| formula | volume of the unit cell [Å³], experimental |
|---|---|
| UAsS (P4/nmm, Z = 2, diffraction) | 122.4 |
| CaMgC2O6 (R-3, hexagonal axes, Z = 3, diffraction) | 320.2 |
| Na2P3H27N8 (P21/m, 80 atoms per cell, 123 K, diffraction) | 812.9 |
| NbTe4 (P4/mcc, Z = 2, X-ray diffraction) | 289 |
| HC2N3 (Cmc21, 24 atoms per cell, powder, synchrotron X-ray diffraction) | 137.9 |
| YbInAu (Fe2P type, P-62m, Z = 3, X-ray powder diffraction) | 207.2 |
| K2SrTh2Mo6O24 (P-1, 70 atoms per cell, 293 K, diffraction) | 1020 |
| NaCrO2 (R-3m, hexagonal axes, 12 atoms per cell) | 122.4 |
| Zr (β, bcc, Im-3m, 2 atoms per cell) | 47.44 |
| La4Mn2As5 (P-3m1, Z = 1, powder X-ray diffraction) | 287.1 |
| SrFeO2 (P4/mmm, 4 atoms per cell, 295 K, synchrotron powder X-ray diffraction) | 55.35 |
| In2HgS4 (Fd-3m, 56 atoms per cell, diffraction) | 1264 |
| YbGeBiO5 (Pbca, Z = 8, 295 K, diffraction) | 892.2 |
| PtGa2 (C1 (fluorite or antifluorite type), Fm-3m, 12 atoms per cell) | 206.4 |
| ZnGa2S4 (thiogallate, I-4, Z = 2) | 290.4 |
| FeAl (simple cubic, Pm-3m, 2 atoms per cell) | 24.14 |